DFT results

the hafnium titanium oxide Hf2TiO6 (Pbcn) was studied in r2SCAN+rVV10, where its magnetic moment equals 0.00 μB/atom. Within DFT-PBEsol, α-PtTi is found to have a magnetic moment of 0.00 μB/atom. Ti8MnGa2 intermetallic (Immm) was studied in DFT-r2SCAN, where its magnetic moment equals 0.00 μB/atom. Ba2Sc2O7C (P-3m1) was studied in DFT-r2SCAN, where its magnetic moment equals 0.00 μB/atom. the magnesium aluminum sulfide MgAl2S4 (Pnma) was studied in DFT-r2SCAN, where its magnetic moment equals 0.00 μB/atom. Within DFT-r2SCAN, the calcium yttrium niobium oxide CaY6Nb6O18 (R-3) is found to have a magnetic moment of 0.00 μB/atom. Within DFT-r2SCAN, Ti2CrPd intermetallic (P4/mmm) is found to have a magnetic moment of 0.08 μB/atom. Within DFT-PBEsol, MnFe2Al4 intermetallic (R-3m) (pressurized to 15 GPa) (remark: doubtful) is found to have a magnetic moment of 0.00 μB/atom. Experiment gives Y3Fe5O12 (Ia-3d) a saturation moment per atom of 0.25 μB (garnet). Y3Fe5O12 (Ia-3d) was studied in HSEsol, where its magnetic moment equals 0.25 μB/atom. Within DFT-r2SCAN, Cu2C3S3 (P-1) is found to have a magnetic moment of 0.00 μB/atom. Fe2P3O10 (P21/m) was studied in r2SCAN+U, where its magnetic moment equals 0.00 μB/atom. infinite-layer SrCuO2 (P4/mmm) was studied in r2SCAN+U, where its magnetic moment equals 0.00 μB/atom. Measurements on CaFeNiAs2 (alloy, I4/mmm) find a saturation moment per atom of 0.04 μB (1.8 K, SQUID magnetization isotherm). the calcium iron nickel arsenide CaFeNiAs2 (I-4m2) was studied in DFT-r2SCAN, where its magnetic moment equals 0.00 μB/atom. Within DFT-r2SCAN, Sc4IrIn3 intermetallic (P4/mmm) is found to have a magnetic moment of 0.00 μB/atom. ErSeF (P4/nmm) (same cell size and shape as ErSF) was studied in SOGGA, where its magnetic moment equals 0.96 μB/atom. Ti3Cr3GaGe2 (P-62m) was studied in DFT-r2SCAN, where its magnetic moment equals 0.52 μB/atom.